Simulation summary

In the lab, NbC (Fm-3m) shows a volume of 11.16 Å³/atom (diffraction).
Q: What does HISS give for NbC (space group P-6m2, No. 187)?
A: The V/N is 11.3 Å³/atom.

Q: What does LDA give for ZnHgMgTe3 (space group Imm2, No. 44)?
A: The V/N is 31.4 Å³/atom.

In the lab, Ge4Se9 (Pca21) shows a volume of 28.94 Å³/atom (291 K, diffraction).
Q: What does HSE06+D3 give for Ge4Se9 (space group Pca21, No. 29)?
A: The V/N is 27.4 Å³/atom.

Q: What does GGA-PBEsol give for Zn2GeSiP4 (space group I-4)?
A: The V/N is 19.3 Å³/atom.

Q: What does r²SCAN give for InPdTi6 (space group Pm-3, No. 200)?
A: The V/N is 16.9 Å³/atom.

Q: What does GGA-PBEsol give for HfTa2Sb (space group Cmcm)?
A: The V/N is 19.5 Å³/atom.

Experiment gives Cd3P2 (Pn-3m) a volume of 22.25 Å³/atom (diffraction).
Task: estimate the HSE06 result for tetragonal Cd3P2.
Answer: V/N 23.9 Å³/atom

Q: What does BEEF-vdW give for BiAu3Se4 (space group I-42m, No. 121)?
A: The V/N is 29.5 Å³/atom.

Task: estimate the r²SCAN result for Cs2Ag3ZrF12 (space group C2).
Answer: V/N 19.6 Å³/atom

Task: estimate the r²SCAN result for GaIrV6 (space group Amm2, No. 38).
Answer: V/N 13.4 Å³/atom

Q: What does GGA-PBEsol give for Bi2InCo2 (space group P21/m, No. 11)?
A: The V/N is 19.6 Å³/atom.

Q: What does r²SCAN+rVV10 give for Mg2Ag5Sn (space group P4/mmm)?
A: The V/N is 18.0 Å³/atom.